Computed values

- As1 Ca1 Cl1 Mg1 in R-3m: r²SCAN+rVV10 V/N 24.3 Å3/atom
- Ba1 Cu1 Sc1 Se3 in Cmcm, n-type carriers: r²SCAN with spin–orbit coupling (remark: The undoped crystal's own electrons and holes change the coefficient by 10 μV/K or more up to 10¹⁸ per cm³ at 900 K, and the second set's often at heavier doping and lower temperature too. Those values hang on the gap, and on giving electrons and holes the same relaxation time. r2SCAN usually makes a gap too narrow. HSE06 gives these bands a gap of 1.37 eV) 300 K Seebeck coefficient when doped to 1e+18 carriers per cubic centimeter -464 μV K⁻¹, 300 K Seebeck coefficient when doped to 1e+19 carriers per cubic centimeter -270 μV K⁻¹, 300 K Seebeck coefficient when doped to 1e+20 carriers per cubic centimeter -105 μV K⁻¹, 300 K Seebeck coefficient when doped to 1e+21 carriers per cubic centimeter -31 μV K⁻¹
- P4 Rh6 Y1 in P-6: r²SCAN reflectance dip wavelength 660 nm, dip reflectance 48 %
- B2 Ru5 W3 in P4/mbm, (100) facet: r²SCAN+rVV10 E_surf 2.88 J m-2
- BaMg2In in P4/nmm: r²SCAN spectral width of the hyperbolic regime 0.00 eV, mean ε2 over 800–2500 nm (interband only, no Drude term) 32
- orthorhombic thallium iodide (010) on trigonal Ge2As2Te5(0001): r²SCAN+rVV10 ideal work of separation 0.304 J m-2, shortest interatomic distance across the interface 3.70 Å, dipole-induced potential shift at the interface -0.0659 eV
- AlB2-type MgB2: r²SCAN incompressibility 153 GPa [lab value: bulk modulus = 142.5 GPa (ceramic, resonant ultrasound spectroscopy)]
- Lu2 Mo4 O15 in P21/c: r²SCAN EFG tensor eigenvalue V_zz for Lu 8.72 ×10²¹ V/m², quadrupole asymmetry parameter for lutetium 0.55, size of the Lu NMR quadrupolar coupling C_Q 736 MHz, highest pure quadrupole resonance frequency of lutetium 153 MHz
- Rh5Al in P4/mmm, (110) surface, 7.7 Å film: GGA-PBEsol electronic density of states near the Fermi level (within about 0.2 eV) 1.522 states/eV per atom
- Fe1 Ni2 O6 Pd1 in R3, T/K = 300: r²SCAN+U third-order force as a percentage of the second-order force for classical thermal displacements 15, 100 × τ_4ph⁻¹/τ_total⁻¹ for heat-carrying modes 2, percentage contribution of tunneling to thermal conductivity 2
- As4 Ba3 Si2 in C2/c, point defect V_{As}, Wyckoff position 8f (0.24, 0.43, 0.25): r²SCAN+rVV10 with HSE06 band edges (remark: further charges may be stable) (3+/+) thermodynamic transition level above the valence band edge 0.18 eV, (3+/+) thermodynamic transition level below the conduction band edge 1.14 eV, (+/0) thermodynamic transition level above the valence band edge 1.31 eV, (+/0) thermodynamic transition level below the conduction band edge 0.02 eV
- layered perovskite Sr2MoO4 in I4/mmm, (001) facet: r²SCAN E_surf 0.86 J m-2
- Al2 Mg1 N4 Zr1 in Pc: HSE calculated electronic band gap 4.60 eV
- fcc copper(111) on cubic ceria(111): r²SCAN+rVV10 shortest interatomic distance across the interface 1.98 Å, dipole-induced potential shift at the interface 0.44 eV
- Mo3 Si2 Ti1 in Fmm2: r²SCAN V/N 14.6 Å3/atom
- anti-Ruddlesden-Popper Ca4P2O(001) on rhombohedral barium hexafluorotitanate (10-10): r²SCAN+rVV10 ideal work of separation 0.490 J m-2, shortest interatomic distance across the interface 2.18 Å, dipole-induced potential shift at the interface -0.808 eV
- Cu1 O3 Sr2 in Immm: r²SCAN Sr-projected ⟨ω_ph⟩ 151 cm-1, Cu-projected ⟨ω_ph⟩ 221 cm-1, O-projected ⟨ω_ph⟩ 354 cm-1
- B1 Hf4 N3 in Pm-3m: r²SCAN phonon energy ħω below which 50% of the resistivity ρ(77 K) arises 12 meV
- Al2 Cu4 Mg3 in C2/m, (111) facet: r²SCAN E_surf 1.41 J m-2
- F2 N1 P1 in Cmc21: r²SCAN+rVV10 11 component of the elastic stiffness tensor in Voigt notation 31.0 GPa, 12 component of the elastic stiffness tensor in Voigt notation 3.0 GPa, 13 component of the elastic stiffness tensor in Voigt notation 8.7 GPa, 22 component of the elastic stiffness tensor in Voigt notation 28.4 GPa, 23 component of the elastic stiffness tensor in Voigt notation 11.3 GPa, 33 component of the elastic stiffness tensor in Voigt notation 75.8 GPa
- BaLa2PtO5 in P4/mbm, F on O's site, site 2b at 0 0 0.5, in the growth that favours it most: r²SCAN with HSE06 band edges defect formation energy at mid-gap 0.97 eV
- As1 Ca4 I5 in C2/m: r²SCAN E_f -1.79 eV/atom
- C14 F8 S4 in P21/c: r²SCAN+rVV10 m*_DOS (electrons) 5.0 mₑ, effective density of states in the conduction band at room temperature 2.8e+20 cm⁻³, energy difference between the first and second conduction bands 0.00 eV, hole effective mass 14 mₑ, hole DOS mass m_dh 12 mₑ, valence band effective density of states N_v at room temperature 1.1e+21 cm⁻³
- 4H-ZnSe in P63mc, n-type carriers: r²SCAN with spin–orbit coupling 300 K Seebeck coefficient when doped to 1e+18 carriers per cubic centimeter -234 μV K⁻¹, 300 K Seebeck coefficient when doped to 1e+19 carriers per cubic centimeter -82 μV K⁻¹, 300 K Seebeck coefficient when doped to 1e+20 carriers per cubic centimeter -22 μV K⁻¹
- O24 Sn5 V6 in R3: r²SCAN ρ 3.79 g/cm³, energy relative to competing phases 44 meV per atom, crystal binding energy relative to isolated atoms 5.39 eV/atom
- FeB-type HfSi in Pnma: r²SCAN EFG tensor eigenvalue V_zz for Hf -4.15 ×10²¹ V/m², quadrupole asymmetry parameter for hafnium 0.42, size of the Hf NMR quadrupolar coupling C_Q 338 MHz, highest pure quadrupole resonance frequency of hafnium 71.1 MHz, EFG tensor eigenvalue V_zz for Si -1.78 ×10²¹ V/m², quadrupole asymmetry parameter for silicon 0.22
- Co2 Hf1 Y1 Zn1 in Imm2: r²SCAN plasma energy ħω_p 3.16 eV, rms band velocity at the Fermi level 3.44 ×10⁵ m/s, resistivity–mean free path product (ρλ) 18.4 ×10⁻¹⁶ Ω m², minimum unscreened plasma frequency 2.39 eV, ω_p,max 4.16 eV, best-axis ρλ 11.8 ×10⁻¹⁶ Ω m²
- Li1 O4 P1 Sr1 in P61: r²SCAN 11 component of the elastic stiffness tensor in Voigt notation 122 GPa, 12 component of the elastic stiffness tensor in Voigt notation 51.1 GPa, 13 component of the elastic stiffness tensor in Voigt notation 47.8 GPa, 33 component of the elastic stiffness tensor in Voigt notation 137 GPa, 44 component of the elastic stiffness tensor in Voigt notation 51.9 GPa
- Br1 O1 Sc1 in Pmmn: r²SCAN+rVV10 and r²SCAN valence-band Fröhlich constant 3.51, binding energy of the hole polaron 205 meV, mean LO phonon frequency ω_LO 56 meV
- ordered Hf0.5Ti0.5Ni3 in P63/mmc: r²SCAN E_f -0.46 eV/atom
- Sc2MgPd4Ga in R-3m: r²SCAN imaginary part of the interband dielectric function at 0.5 eV 65, imaginary part of the interband dielectric function at 0.75 eV 39, imaginary part of the interband dielectric function at 1 eV 30, imaginary part of the interband dielectric function at 1.25 eV 12, imaginary part of the interband dielectric function at 1.5 eV 5.8, imaginary part of the interband dielectric function at 2 eV 5.6
- Li2 S1 Se3 Ta2 in P3m1, point defect As_{Se} (site 3 of 3), site fraction 1/12: HSE calculated largest gap near E_F 0.860 eV, calculated energy gap between occupied and unoccupied states 0.000 eV